alpha-alumina, C_{Al}–Ti_{Al} pair / HSE06 (remark: C_Al–Ti_Al(-3) has rearranged away from the named sites; the host may rearrange around C_Al(-3)) / pair binding energy for (C_{Al}–Ti_{Al})[3-] formed from C_{Al}[3-] + Ti_{Al}[0] (positive if bound) 1.46 eV
monoclinic Rb₂CeYS₄ (space group No. 10) / r2SCAN+rVV10 shifted to the HSE06 gap / static refractive index n(0) 1.99 / electronic part of the relative permittivity (ε_el) 3.97 / index of refraction at 589 nm 2.05 / double refraction at long wavelengths 0.080 / Δn(589 nm) 0.093 / Abbe number V_d 24
orthorhombic Hf₃AlN (space group No. 63) / r²SCAN / distance between the nearest hafnium and nitrogen atoms 2.24 angstrom / distance between the nearest hafnium and aluminum atoms 2.84 angstrom
cubic ScRuNiAl (space group No. 216) / BLYP / ΔE_f -0.7 eV atom⁻¹
InAl3PAs3 (space group Pmm2) / r2SCAN+D3(BJ)-ATM / softest optical mode frequency at q = 0 (negative if unstable) 61.58 cm^-1 / average ε_∞ 8.650 / orientationally averaged refractive index in the long-wavelength limit 2.941
HgCd4F10 (space group R-3m) / r²SCAN / ΔE_f -2.3 eV atom⁻¹
mullite-type Bi₂Fe₄O₉ / vdW-DF2 / lattice parameter along the a axis 8.162 angstrom / b-axis lattice constant 8.746 angstrom / unit-cell edge length c 6.168 angstrom [experiment: a = 7.905, b = 8.428, c = 6.005 Å (diffraction, on the paper's own axes)]
cubic GeTe (100) deposited on NaCl (100) / r2SCAN+rVV10 with HSE06 band edges / valence band discontinuity ΔE_v (positive if higher in GeTe) 3.26 eV / conduction band discontinuity ΔE_c (positive if higher in GeTe) -3.14 eV
tetragonal Al₂BiSb (space group No. 122), Mg_{Al} center / r2SCAN+rVV10 with HSE06 band edges / charge-state transition level (0/1-) referenced to the VBM 0.03 eV / charge-state transition level (0/1-) under the CBM 1.24 eV
Ba2MnV2O8(OH) (space group P21/m) / r2SCAN+U / C11 131 GPa / C12 58.2 GPa / C13 44.4 GPa / C22 111 GPa / C23 60.9 GPa / C33 163 GPa
TlBe2(BO3)F2 (space group R32) / r²SCAN / Fröhlich α (electrons) 4.83 / e⁻ polaron binding energy 179 meV / effective mass of the electron polaron 2.2 mₑ / valence-band Fröhlich constant 16.7 / effective LO phonon energy ħω_LO 34 meV
Sc2CoCuSn2 (space group P-4m2) / r²SCAN / total magnetic moment per atom 0.0 μ_B/atom
tetragonal Li₂SrSiTe₄ (space group No. 121) / HSE06 / calculated energy band gap 1.3 eV
CaAgPb2 (space group P4/nmm) / HSE12 / bulk modulus 42 GPa
cubic Ba₂OsInO₆ (space group No. 225) / HSEsol (remark: not the ground state) / softest optical mode frequency at q = 0 (negative if unstable) 62.00 cm^-1
NiAg2Cu4 (space group I4mm), (100) surface, 5.5 Å film / HSE06 (remark: doubtful: it includes the strain energy of another functional's geometry) / surface energy σ 1.3 J m-2
trigonal SrMgAg₂Sn₂ (space group No. 164) / r²SCAN / Mg NQCC (absolute value) 1.58 MHz / maximum magnesium nuclear quadrupole resonance (NQR) frequency 0.474 MHz / EFG V_zz (Ag) 3.99 ×10²¹ V/m² / EFG asymmetry parameter η at the Ag site 0.00 / EFG V_zz (Sn) 8.27 ×10²¹ V/m² / EFG asymmetry parameter η at the Sn site 0.00
B1 magnesium selenide, Sb_{Mg} center, 1 in 27 / r²SCAN / calculated max. energy gap near E_F 2.368 eV / calculated ε(lowest unoccupied) − ε(highest occupied) 0.000 eV [experiment: undoped MgSe (zinc blende, F-43m): band gap = 4.05 eV (300 K)]
monoclinic GaSnIrS₂ (space group No. 8) / r²SCAN / m_e* 0.33 mₑ
orthorhombic NbRhTe₄ (space group No. 31) / r2SCAN+rVV10 / N(E_F) including spin-orbit coupling 0.15 per eV per atom
tetragonal LaCeOs₂P₂O₂ (space group No. 99) / r²SCAN / EFG V_zz (La) 0.93 ×10²¹ V/m² / La NQCC (absolute value) 4.63 MHz / maximum lanthanum nuclear quadrupole resonance (NQR) frequency 0.967 MHz / EFG V_zz (O) -0.85 ×10²¹ V/m²
cubic BaCaTaNbO₆ (space group No. 216), +2% uniaxial strain along [001] / AM05 / calculated energy band gap 0.0 eV
Cu (111) on an Ag₅SbS₄ (010) substrate / r2SCAN+rVV10 / shortest distance across the interface 2.21 angstrom / dipole-induced potential shift at the interface -0.767 eV
trigonal KCaBe₂(BO₃)₂F (space group No. 163) / r²SCAN / total (electronic + ionic) dielectric constant 7